DFT (r2SCAN) predicts that Bi3ScO6 (space group R-3) has a magnetization M of 0.0 μB/atom.
DFT (r2SCAN) gives Cr2 Ir3 Os3 (space group Pm, #6) a magnetization M of 0.0 μB/atom.
r2SCAN+rVV10 predicts that (H3O)Cd(HCl)I2Cl (space group C2/m) has a magnetization M of 0.0 μB/atom.
r2SCAN+rVV10 gives As1 Ce2 I2 (space group P3̄m1, #164) a magnetization M of 0.5 μB/atom.
DFT (r2SCAN) gives Co3 Fe2 (space group I4/mmm, #139) a magnetization M of 2.3 μB/atom.
r2SCAN+rVV10 predicts that Zn2SeS (space group I-42d) has a magnetization M of 0.0 μB/atom.
DFT (r2SCAN) predicts that NaBi2OsO6 (space group R3) has a magnetization M of 0.0 μB/atom.
DFT (r2SCAN) predicts that Co2Pd3Zn4 (space group P4/nmm) (remark: the magnetic order is undecided) has a magnetization M of 0.4 μB/atom.
DFT-PBEsol predicts that Ce1 Ga1 (space group Cmcm, #63) ((001) in-plane biaxial strain of -2%) has a magnetization M of 0.5 μB/atom.
DFT (r2SCAN) predicts that SrMnRhO6 (space group P312) has a magnetization M of 0.0 μB/atom.
optB86b-vdW gives AlB2-type MnB₂ (remark: in its own antiferromagnetic order) a magnetization M of 0.0 μB/atom. In experiments on it, the saturation moment per atom is 0.0633 μB (AlB2 type).
r2SCAN+rVV10 gives K3PaPu3Se8 (space group R-3m) a magnetization M of 1.1 μB/atom.
DFT (r2SCAN) predicts that C5 Hf1 Tc4 (space group P6₃/mmc, #194) has a magnetization M of 0.0 μB/atom.
BLYP predicts that MnFeNiGa (space group F-43m) has a magnetization M of 1.0 μB/atom. Experiment gives it a saturation moment per atom of 0.8625 μB (5 K, SQUID magnetometry).
DFT (r2SCAN) gives Co3 Cr1 Zr2 (space group R3̄m, #166) a magnetization M of 0.8 μB/atom.
DFT (r2SCAN) predicts that Hg2 S4 Se1 (space group C2, #5) has a magnetization M of 0.0 μB/atom.
r2SCAN+rVV10 predicts that Tl3AcNp2Te6 (space group C2/m) has a magnetization M of 0.7 μB/atom.
DFT (LDA) gives Cl6 Mo1 Na1 (space group R3̄, #148) (+3% [0001] uniaxial strain, lateral dimensions fixed) a magnetization M of 0.1 μB/atom.
r2SCAN+U gives CoFeO(PO4) (space group Pnma) a magnetization M of 0.0 μB/atom.
DFT (r2SCAN) predicts that HfNbSi (space group I4/mmm) has a magnetization M of 0.0 μB/atom.
TM predicts that Fe1 Mg1 O4 (space group Pnc2, #30) has a magnetization M of 0.3 μB/atom.
DFT (r2SCAN) predicts that Ce3V2N6 (space group I4/mmm) has a magnetization M of 0.0 μB/atom.
r2SCAN+U predicts that Co2 O6 Pa1 Tl3 (space group C2/m, #12) has a magnetization M of 0.0 μB/atom.
DFT (r2SCAN) predicts that Mg4 S6 Th1 (space group Cmcm, #63) has a magnetization M of 0.0 μB/atom.